- monoclinic CaSrBaLi4Si2N6 (C2): an estimate of Ce³⁺'s light (PBEsol ΔSCF and a learned potential's force constants) estimated Stokes shift of Ce³⁺ 0.29 eV, estimated width of each of Ce³⁺'s two emission bands at 300 K 223 meV